{"formula": "trigonal WTiSi2C4", "sg": "P3m1", "xc": "MACE-MPA-0 (machine-learned potential)", "min. optical phonon freq. at Γ (imag. as negative) [cm^-1]": 70.68}
{"formula": "hexagonal Mg3Ir2PtIn3", "sg": "P-62m", "xc": "DFT-r2SCAN", "bare plasma frequency ω_pl [eV]": 4.54, "rms band velocity at the Fermi level [×10⁵ m/s]": 5.75, "bulk resistivity × electron mean free path [×10⁻¹⁶ Ω m²]": 15.1, "minimum plasma energy ħω_p [eV]": 3.89, "ω_p,max [eV]": 4.83, "electrical resistivity times electron mean free path (ρ·λ) for transport along the best axis [×10⁻¹⁶ Ω m²]": 13.9}
{"formula": "SrMgCr(PO4)2", "sg": "P-1", "xc": "r²SCAN+U shifted to the HSE06 gap", "absorption threshold for vertical transitions at α = 1 μm⁻¹ [eV]": 4.29, "theoretical offset of the absorption onset above the band gap [eV]": 0.03, "absorption threshold for vertical transitions at α = 10 μm⁻¹ [eV]": 6.91, "optical absorption coefficient for vertical transitions at a wavelength of 589 nm [per μm]": 0.00, "ideal solar conversion efficiency of a 0.5 micron thick PV cell without phonon-assisted absorption [%]": 0.0}
{"formula": "rhombohedral Ba3SeO6", "sg": "R-3", "xc": "DFT-r2SCAN", "average phonon frequency of the Ba atoms [cm^-1]": 102, "average phonon frequency of the Se atoms [cm^-1]": 317, "average phonon frequency of the O atoms [cm^-1]": 390}
{"formula": "orthorhombic Ag3SbSe4", "sg": "Pmn2_1", "xc": "r²SCAN+rVV10", "magnetic moment per atom [μB per atom]": 0.0}
{"formula": "orthorhombic lanthanum tantalate", "case": "biaxially strained by -1.2% in the (010) plane", "xc": "DFT-r2SCAN", "min. optical phonon freq. at Γ (imag. as negative) [cm^-1]": 66.66, "relative permittivity ε_r (electronic contribution, averaged over directions)": 4.688, "orientationally averaged refractive index in the long-wavelength limit": 2.165, "lab value": "unstrained LaTaO4 (monoclinic P21/c): electronic permittivity = 4.63 (ceramic, 300 K, infrared reflectivity fit)"}
{"formula": "trigonal CuScS2", "sg": "P3m1", "case": "neutral sulfur vacancy (V_{S}), μ_S at the S-rich limit", "xc": "DFT-r2SCAN", "formation energy [eV]": 3.3}
{"formula": "tetragonal Ti2CrIr2AuAl2", "sg": "P-4m2", "xc": "DFT-r2SCAN", "Ti 3d partial density of states at the Fermi level per eV per Ti atom": 0.51, "Cr 3d partial density of states at the Fermi level per eV per Cr atom": 1.23, "Ir 5d partial density of states at the Fermi level per eV per Ir atom": 0.35, "Au 5d partial density of states at the Fermi level per eV per Au atom": 0.13, "Al 3p partial density of states at the Fermi level per eV per Al atom": 0.15}
{"formula": "hexagonal ZnPbGe4N2", "sg": "P-6m2", "xc": "rVV10", "formation energy per atom [eV per atom]": 0.3}
{"formula": "orthorhombic ordered LaGe0.25Si0.75", "sg": "Pmm2", "xc": "DFT-r2SCAN", "bare plasma frequency ω_pl [eV]": 2.81, "rms band velocity at the Fermi level [×10⁵ m/s]": 4.07, "bulk resistivity × electron mean free path [×10⁻¹⁶ Ω m²]": 26.1, "minimum plasma energy ħω_p [eV]": 1.78, "ω_p,max [eV]": 3.88, "electrical resistivity times electron mean free path (ρ·λ) for transport along the best axis [×10⁻¹⁶ Ω m²]": 14.4}
{"formula": "monoclinic C17H13N3OS", "sg": "P2_1/m", "xc": "DFT-HSE06", "theoretical electronic band gap [eV]": 2.6}
{"formula": "orthorhombic YAu2Ge", "sg": "Cmcm", "xc": "DFT-r2SCAN", "R(450 nm) [%]": 56, "R(550 nm) [%]": 57, "R(633 nm) [%]": 52, "R(650 nm) [%]": 51}